compound	space group	functional	result	experiment
orthorhombic GeS₂F₁₂	Pnnm	r²SCAN+rVV10	magnitude of CQ(S) 36.7 MHz; highest ν_NQR(S) 18.4 MHz	-
ilmenite LiNbO₃	-	r²SCAN	magnitude of CQ(Nb) 62.5 MHz; highest ν_NQR(Nb) 10.4 MHz; Vzz(O) 1.74 ×10²¹ V/m²; EFG asymmetry parameter η at the O site 0.76; magnitude of CQ(O) 1.08 MHz; highest ν_NQR(O) 0.297 MHz	LiNbO3 (R3c): quadrupole coupling = 22.02 MHz (for Nb, for ⁹³Nb)
rhombohedral CaMgPBr	R3̄m	r²SCAN+rVV10	magnitude of CQ(Mg) 1.63 MHz; highest ν_NQR(Mg) 0.490 MHz; Vzz(P) 0.105 ×10²¹ V/m²; EFG asymmetry parameter η at the P site 0.00; Vzz(Br) -1.39 ×10²¹ V/m²; EFG asymmetry parameter η at the Br site 0.00	-
orthorhombic BiNiB₃O₇	Aem2	r²SCAN+U	magnitude of CQ(Ni) 20.0 MHz; highest ν_NQR(Ni) 10.0 MHz	-
tetragonal Cu₄Au₂Zn	I4/mmm	r²SCAN	magnitude of CQ(Zn) 6.96 MHz; highest ν_NQR(Zn) 2.09 MHz	-
orthorhombic Sc₂HfIr	Cmcm	r²SCAN	magnitude of CQ(Hf) 1690 MHz; highest ν_NQR(Hf) 341 MHz	-
Ag6InSb	Pmm2	r²SCAN	magnitude of CQ(Sb) 71.1 MHz; highest ν_NQR(Sb) 21.3 MHz	-
orthorhombic KBrO₄	Pnma	r²SCAN	magnitude of CQ(Br) 7.05 MHz; highest ν_NQR(Br) 3.59 MHz	-
rhombohedral CsRb₂SbI₆	R3	r²SCAN+rVV10	magnitude of CQ(Sb) 3.34 MHz; highest ν_NQR(Sb) 1.00 MHz	-
tetragonal LaIr₂GaP	P4/nmm	r²SCAN	magnitude of CQ(Ga) 11.5 MHz; highest ν_NQR(Ga) 5.76 MHz; Vzz(P) -2.19 ×10²¹ V/m²; EFG asymmetry parameter η at the P site 0.00	-
orthorhombic NbMnCo	Imma	r²SCAN	magnitude of CQ(Mn) 14.0 MHz; highest ν_NQR(Mn) 3.96 MHz; Vzz(Co) 1.03 ×10²¹ V/m²; EFG asymmetry parameter η at the Co site 0.34; magnitude of CQ(Co) 10.5 MHz; highest ν_NQR(Co) 2.22 MHz	-
tetragonal GeS	P4₂/mnm	r²SCAN	magnitude of CQ(S) 1.53 MHz; highest ν_NQR(S) 0.841 MHz	-